* (Se8)(SCl2)2 (space group P1, No. 1): r2SCAN+rVV10 density 3.51 g/cm³, energy above competing phases 113 meV/atom, cohesive energy 2.44 eV/atom
* Ca(NH2)2 (space group I41/amd): r2SCAN density 1.75 g/cm³, energy above competing phases -87 meV/atom, cohesive energy 3.68 eV/atom [measured: density 1.74 g/cm³ (anatase type, pycnometry)]
* rhodium dihydride (RhH2) (space group Pnnm, No. 58): r2SCAN density 7.92 g/cm³, energy above competing phases 54 meV/atom, states at Fermi level 0.38 per eV per atom
* NbMoAlC (space group P-6m2, No. 187): PBE volume 14.1 Å³ per atom
* Ti4Mn4H (space group P4/mmm, No. 123): r2SCAN largest atomic moment 2.38 μB, magnetisation 0.48 T, size of the spin polarisation at Fermi level 56 %
* KLiMgS2 (space group I-4m2, No. 119): r2SCAN+rVV10 density 2.05 g/cm³, energy above competing phases -8 meV/atom, cohesive energy 3.67 eV/atom
* Sn2PtS3Se3 (space group Cm, No. 8), +2.4% biaxial strain in the (001) plane, other dimensions held: r2SCAN+rVV10 mean distance to the nearest neighbour 2.546 Å, shortest distance from Se to its first shell of neighbours 2.524 Å, longest distance from Se to its first shell of neighbours 2.715 Å
* K3AlP2 (space group Ibam, No. 72): HSE06 theoretical least direct gap 1.61 eV
* rock salt strontium monosulfide (space group Fm-3m, No. 225), +1% uniaxial strain along [001], other dimensions held: PBEsol mean distance to the nearest neighbour 2.984 Å, shortest distance from Sr to its first shell of neighbours 2.984 Å, longest distance from Sr to its first shell of neighbours 3.014 Å
* Ti3N2H (space group Immm, No. 71): r2SCAN net moment 0.00 μB per atom
* full-Heusler Fe2TiSn, double counting: fixed, kelvin: 600: PBEsol+DMFT at 600 K with a fixed double counting magnetic ions' share of the states at the poorer edge of the gap by DMFT, taken as 0 if there is no gap or a wide band sets it 0.0 %
* Ti2VCN2 (space group I4/mmm, No. 139): PBE energy of formation -1.32 eV per atom
* Fe6SiP (space group P4/mmm, No. 123): PBE energy of formation -0.28 eV per atom
* InNb2CTe2 (space group P-3m1, No. 164): r2SCAN energy of formation -0.46 eV per atom
* NiFe2TiO6 (space group R3, No. 146): HSE06 theoretical least direct gap 3.34 eV, density 5.19 g/cm³
* Be5Pt (space group F-43m, No. 216): PBEsol bulk modulus 175 GPa
* NaMn2AsTe (space group P4mm, No. 99): HSE06 energy of formation -0.69 eV per atom
* MgPb3S4 (space group Pm-3m, No. 221): PW91 (remark: doubtful: it includes the strain energy of another functional's geometry) energy of mixing from PbS and MgS in the Fm-3m structure 114.9 meV/atom
* Th2Ag (space group I4/mcm): anisotropic Eliashberg theory in r2SCAN superconducting temperature by anisotropic Eliashberg theory in r2SCAN 3.9 K [measured: superconducting temperature 2.26 K]
* Ga2SbAs (space group P3m1), +2% biaxial strain in the (0001) plane: PBE volume 27.7 Å³ per atom
* SnOF2 (space group Pnma, No. 62): r2SCAN+rVV10, calibrated isomer shift of ¹¹⁹Sn 0.10 mm/s
* MgNb2S6 (space group P42/mnm): PBE volume 21.5 Å³ per atom
* Li2AgAs (space group F-43m, No. 216): HSE06 energy of formation -0.53 eV per atom
* CdHg2S3 (space group P3m1, No. 156), Sb-for-Hg substitution (site 1 of 2), 1 in 8: PBEsol theoretical widest gap near the Fermi level 0.247 eV, theoretical gap between filled and empty levels 0.000 eV
* Ca2Pd3Ge4 (space group Cmce, No. 64): r2SCAN net moment 0.00 μB per atom
* GdYBr6 (space group C2), sheet, 2 layers: PBE+D3(BJ) cleavage energy 0.18 J/m²
* GaAl2As3 (space group I-4m2, No. 119): GFN1-xTB (tight binding) volume 22.4 Å³ per atom
* lithium tetrathioantimonate (Li3SbS4) (space group Pmn2_1, No. 31): r2SCAN density 2.56 g/cm³, energy above competing phases -30 meV/atom, cohesive energy 3.38 eV/atom
* ThCr2Si2-type BaCu2S2, -1.5% biaxial strain in the (001) plane: PBEsol lowest optical phonon at the zone centre (negative if imaginary) 79.25 cm⁻¹, mean lattice thermal conductivity at 300 K 2.145 W/(m K), lattice thermal conductivity across the c axis at 300 K 2.314 W/(m K), lattice thermal conductivity along the c axis at 300 K 1.808 W/(m K), mean lattice thermal conductivity at 300 K with a single isotope of each element 2.157 W/(m K) [measured: unstrained BaCu2S2 (I4/mmm): thermal conductivity 0.6 W/(m K) (polycrystal, 295 K, total thermal conductivity)]
* CsCl-type CuSc: PBEsol (remark: without LO-TO splitting) top optical phonon 196 cm⁻¹
* Ca2TiO4 (space group P2_1/c, No. 14): HSE06 theoretical least direct gap 3.99 eV
* CsHg2AlTe4 (space group I-42d): PBE volume 45.3 Å³ per atom